Simulation summary

| compound | symmetry | theory | remark | bulk modulus [GPa] | experiment |
|---|---|---|---|---|---|
| BaMg2Au2 | I4/mmm | r2SCAN | - | 48 | - |
| MoPd6Ag | P4/mmm | r2SCAN | - | 185 | - |
| BaSrCu2Ge2 | P-3m1 | r2SCAN | - | 54 | - |
| HfMoC | P31m | PBEsol | - | 244 | - |
| CuAuCdGeS3Te | P1 | PET-OMat-S (machine-learned potential) | - | 41 | - |
| MgSi | Pnma | r2SCAN | - | 66 | - |
| Mg5Rh3 | I4/mmm | r2SCAN | - | 97 | - |
| LiGeNO | Pmmn | PBEsol | - | 140 | - |
| TaTiV2N4 | Pmm2 | PBEsol | - | 330 | - |
| Nb3W5 | Im-3m | r2SCAN | - | 266 | - |
| CaNiF4 | C2/c | r2SCAN+U | - | 94 | - |
| MgAgNiAl | F-43m | PBEsol | - | 112 | - |
| 1T-ZrS2 | - | r2SCAN+rVV10 | - | 38 | bulk modulus 32.7 GPa (powder, synchrotron XRD without pressure medium) |
| Au3GaBi2 | Imm2 | r2SCAN | - | 82 | - |
| Sr2Cu3Zn | Fmmm | r2SCAN | - | 48 | - |
| La8As3SeS4 | R-3m | r2SCAN+rVV10 | - | 79 | - |
| Sc6SiS4 | C2/m | r2SCAN | - | 87 | - |
| HfTe | Pnma | r2SCAN | - | 97 | - |
| Rb2NaLiSe2 | P-4m2 | PET-MAD-S 1.6 (machine-learned potential) | - | 23 | - |
| C19H16N2O4 | P1 | r2SCAN+rVV10 | - | 18 | - |
| VB | Pnma | r2SCAN | - | 287 | - |
| Nb2Mo | I4/mmm | PET-OMAD-S (machine-learned potential) | - | 180 | - |
| FePdOTe | P4/nmm | r2SCAN | - | 85 | - |
| IrTeF | P3m1 | LDA | doubtful: it relaxed to a cell whose proportions differ from the given one's by over 8% | 81 | - |